First-principles data

a learned potential, harmonic, on a structure that the potential relaxed and DFT didn't gives strontium peroxide (SrO2) (I4/mmm, #139) a ratio of the lowest phonon gap's upper edge to its lower (1 if there is no gap) by a learned potential of 2.26, a zero-point energy by a learned potential of 50.3 meV per atom and a vibrational entropy at 298 K by a learned potential of 80.7 J/(mol K). As measured, SrO2 (I4/mmm) has a standard entropy of 59 J/(mol K) (298 K).

r²SCAN predicts that AuCu2Pt2 (Cmmm, #65) has an energy above hull of 103 meV/atom, a cohesive energy of 4.56 eV/atom, a states at Fermi level of 0.59 per eV per atom, an unenhanced Sommerfeld coefficient of 6.95 mJ/(mol K²), a density of 16.31 g/cm³ and a formation energy with spin-orbit coupling of -0.041 eV/atom.

r²SCAN gives Hf3TiN (Pm-3m) an energy above hull of 101 meV/atom, a cohesive energy of 6.48 eV/atom, a states at Fermi level of 0.56 per eV per atom, an unenhanced Sommerfeld coefficient of 6.65 mJ/(mol K²), a density of 11.32 g/cm³ and a formation energy with spin-orbit coupling of -0.777 eV/atom.

r2SCAN+U predicts that CrIrO4 (P2/c) has an energy above hull of 63 meV/atom, a states at Fermi level of 0.33 per eV per atom, an unenhanced Sommerfeld coefficient of 4.68 mJ/(mol K²), a density of 8.45 g/cm³ and a formation energy with spin-orbit coupling of -1.546 eV/atom.

r²SCAN gives AsPTiZr (P63mc, #186) an energy above hull of 13 meV/atom, a cohesive energy of 5.51 eV/atom, a states at Fermi level of 0.32 per eV per atom, an unenhanced Sommerfeld coefficient of 3.00 mJ/(mol K²) and a density of 5.70 g/cm³.

PBEsol+DMFT gives Cu5NiSb2 (I4/mmm, #139) an electronic heat capacity coefficient γ of 8.984 mJ/(mol K²).

r²SCAN gives Ag3SSe (P-1, #2) an energy above hull of 50 meV/atom, a cohesive energy of 2.89 eV/atom, a states at Fermi level of 0.21 per eV per atom, an unenhanced Sommerfeld coefficient of 2.45 mJ/(mol K²) and a density of 6.65 g/cm³.

r²SCAN predicts that Ba8RhPd2Pt (Cmmm) has an energy above hull of 8 meV/atom, a cohesive energy of 3.43 eV/atom, a states at Fermi level of 0.44 per eV per atom, an unenhanced Sommerfeld coefficient of 12.4 mJ/(mol K²), a density of 5.11 g/cm³ and a formation energy with spin-orbit coupling of -0.443 eV/atom.

PBEsol+DMFT gives In2PdZr (Cmcm, #63) an electronic heat capacity coefficient γ of 6.388 mJ/(mol K²).

ab initio molecular dynamics (r2SCAN, at a learned potential's melting point) predicts that CdGe2Tb2 (P4/mbm, #127) has a heat of fusion by ab initio dynamics of 146.5 kJ/mol, a change of volume on melting of 9.3 %, a volume of the crystal at the calculated melting point, by ab initio dynamics of 24.14 Å³ per atom, a density of the melt at the calculated melting point, by ab initio dynamics of 7.24 g/cm³, a mean diffusion coefficient of the melt's atoms at the calculated melting point, by ab initio dynamics of 1.2 10⁻⁵ cm²/s and a density of states at the Fermi level of the melt at the calculated melting point, by ab initio dynamics of 0.54 per eV and atom.

r²SCAN gives Mn2TiSb (Fm-3m) an energy above hull of 77 meV/atom, a cohesive energy of 3.65 eV/atom, a states at Fermi level of 0.31 per eV per atom, an unenhanced Sommerfeld coefficient of 2.92 mJ/(mol K²), a density of 7.22 g/cm³ and a formation energy with spin-orbit coupling of -0.222 eV/atom.

r²SCAN predicts that gallium vanadate (GaVO4) (C2/m, #12) has an isochoric heat capacity (50 K) of 12.0 J/(mol K), an isochoric heat capacity (100 K) of 41.4 J/(mol K), an isochoric heat capacity (200 K) of 85.2 J/(mol K), an isochoric heat capacity (298 K) of 108.6 J/(mol K), an isochoric heat capacity (600 K) of 135.6 J/(mol K) and an isochoric heat capacity (1000 K) of 144.0 J/(mol K).

r²SCAN predicts that Ca3Se2Te (P-3m1, #164) has a lowest optical phonon at the zone centre (negative if imaginary) of 82.60 cm⁻¹, a mean linear thermal expansion coefficient at 300 K of 14.51 10⁻⁶/K, a thermal expansion coefficient across the c axis at 300 K of 14.76 10⁻⁶/K, a thermal expansion coefficient along the c axis at 300 K of 14.02 10⁻⁶/K, a mean Grüneisen parameter at 300 K of 1.470 and a heat capacity at constant pressure at 300 K of 146.22 J/(mol K).

r²SCAN gives Gd4GeO8 (Pnma, #62) a vibrational entropy (50 K) of 25 J/(mol K), a vibrational entropy (100 K) of 82 J/(mol K), a vibrational entropy (200 K) of 196 J/(mol K), a vibrational entropy (298 K) of 290 J/(mol K), a vibrational entropy (600 K) of 489 J/(mol K) and a vibrational entropy (1000 K) of 649 J/(mol K).

r²SCAN gives MgRh2Sb (Fm-3m, #225) an energy above hull of 67 meV/atom, a cohesive energy of 4.33 eV/atom, a states at Fermi level of 0.54 per eV per atom, an unenhanced Sommerfeld coefficient of 5.12 mJ/(mol K²), a density of 9.30 g/cm³ and a formation energy with spin-orbit coupling of -0.534 eV/atom.

r²SCAN predicts that Cu6Sn5 alloyed with Ag at 2 of 12 Cu positions and Ga at 1 of 10 Sn positions has a volume change on forming from the elements of -4.59 %, a heat of formation of -0.0200 eV/atom and an energy above competing phases of 0.035 eV/atom.

r²SCAN predicts that α-dysprosium(III) sulfide (Dy2S3) has an isochoric heat capacity (50 K) of 32.5 J/(mol K), an isochoric heat capacity (100 K) of 72.0 J/(mol K), an isochoric heat capacity (200 K) of 105.5 J/(mol K), an isochoric heat capacity (298 K) of 115.5 J/(mol K), an isochoric heat capacity (600 K) of 122.5 J/(mol K) and an isochoric heat capacity (1000 K) of 124.0 J/(mol K).

PBEsol+DMFT predicts that Ba2CoAuN (P4/mmm) has an electronic heat capacity coefficient γ of 27.665 mJ/(mol K²).

PET-OMAD-S (machine-learned potential) predicts that vanadium monosulfide (VS) (P-6m2, #187) has a mean linear thermal expansion coefficient at 300 K of 8.890 10⁻⁶/K, a mean Grüneisen parameter at 300 K of 1.669, a heat capacity at constant pressure at 300 K of 42.44 J/(mol K) and an entropy at 298.15 K of 38.74 J/(mol K). As measured, VS (B8, P63/mmc) has a standard entropy of 60.7 J/(mol K) (298 K).

r²SCAN gives RbPt2S3 (R-3m) a vibrational entropy (50 K) of 34.2 J/(mol K), a vibrational entropy (100 K) of 78.0 J/(mol K), a vibrational entropy (200 K) of 148.8 J/(mol K), a vibrational entropy (298 K) of 200.4 J/(mol K), a vibrational entropy (600 K) of 299.4 J/(mol K) and a vibrational entropy (1000 K) of 374.4 J/(mol K).

PBEsol+DMFT gives the (110) surface of Nb3SiN (Cmcm) (9.4 Å film) an electronic heat capacity coefficient γ of 10.495 mJ/(mol K²).

r²SCAN gives CrMg6O8V (P4/mmm, #123) an energy above hull of 93 meV/atom, a cohesive energy of 5.26 eV/atom, a states at Fermi level of 0.04 per eV per atom, an unenhanced Sommerfeld coefficient of 1.4 mJ/(mol K²) and a density of 4.09 g/cm³.

r2SCAN, harmonic gives BHf4N2 (Cmcm, #63) a ratio of the lowest phonon gap's upper edge to its lower (1 if there is no gap) by r2SCAN of 1.4, a zero-point energy by r2SCAN of 53.7 meV per atom and a vibrational entropy at 298 K by r2SCAN of 172.2 J/(mol K).

a learned potential, harmonic, on a structure that the potential relaxed and DFT didn't gives GeHf3O8 (I-42m, #121) a ratio of the lowest phonon gap's upper edge to its lower (1 if there is no gap) by a learned potential of 1.03, a zero-point energy by a learned potential of 73.9 meV per atom and a vibrational entropy at 298 K by a learned potential of 216 J/(mol K).

GGA-PBEsol gives rock-salt ZrC (Fm-3m) a mean linear thermal expansion coefficient at 300 K of 5.399 10⁻⁶/K, a mean Grüneisen parameter at 300 K of 1.562, a heat capacity at constant pressure at 300 K of 37.94 J/(mol K) and an entropy at 298.15 K of 33.06 J/(mol K). In the lab, ZrC (Fm-3m) shows a linear thermal expansion coefficient of 6.7 10⁻⁶/K (face-centred cubic, 293 to 873 K), a heat capacity of 38 J/(mol K) and a standard entropy of 33.3 J/(mol K) (298 K).

r²SCAN gives CaHf2N3 (Immm, #71) an energy above hull of 197 meV/atom, a cohesive energy of 6.53 eV/atom, a states at Fermi level of 0.32 per eV per atom, an unenhanced Sommerfeld coefficient of 4.56 mJ/(mol K²), a density of 8.65 g/cm³ and a formation energy with spin-orbit coupling of -1.663 eV/atom.

r²SCAN predicts that CaScZn4 (Pmmm, #47) has an energy above hull of 46 meV/atom, a cohesive energy of 2.32 eV/atom, a states at Fermi level of 0.47 per eV per atom, an unenhanced Sommerfeld coefficient of 6.72 mJ/(mol K²) and a density of 5.11 g/cm³.

PBEsol+DMFT gives BrI2Ti (Ama2, #40) (+1% [010] uniaxial strain) an electronic heat capacity coefficient γ of 52.56 mJ/(mol K²).

r²SCAN gives BeCN2 (I-4m2, #119) a vibrational entropy (50 K) of 1.2 J/(mol K), a vibrational entropy (100 K) of 5.6 J/(mol K), a vibrational entropy (200 K) of 21.6 J/(mol K), a vibrational entropy (298 K) of 39.6 J/(mol K), a vibrational entropy (600 K) of 86.0 J/(mol K) and a vibrational entropy (1000 K) of 128.8 J/(mol K).

r²SCAN gives Pd2Al a volume change on forming from the elements of -5.98 %, a heat of formation of -242.7 kJ/mol, an energy above competing phases of -15.6 kJ/mol, a Young's modulus of 156 GPa, a bulk modulus of 174 GPa and a shear modulus of 58 GPa.

r²SCAN gives BaGeSr (F-43m, #216) a lowest optical phonon at the zone centre (negative if imaginary) of 98.79 cm⁻¹, a mean linear thermal expansion coefficient at 300 K of 15.31 10⁻⁶/K, a mean Grüneisen parameter at 300 K of 1.188, a heat capacity at constant pressure at 300 K of 74.79 J/(mol K) and an entropy at 298.15 K of 144.03 J/(mol K).

hybrid HSE06, quasi-harmonic to first order, at constant pressure, with the electrons' part, if any predicts that In4As3P (Pmm2) has a heat capacity at constant pressure at 300 K by HSE06 of 188.0 J/(mol K).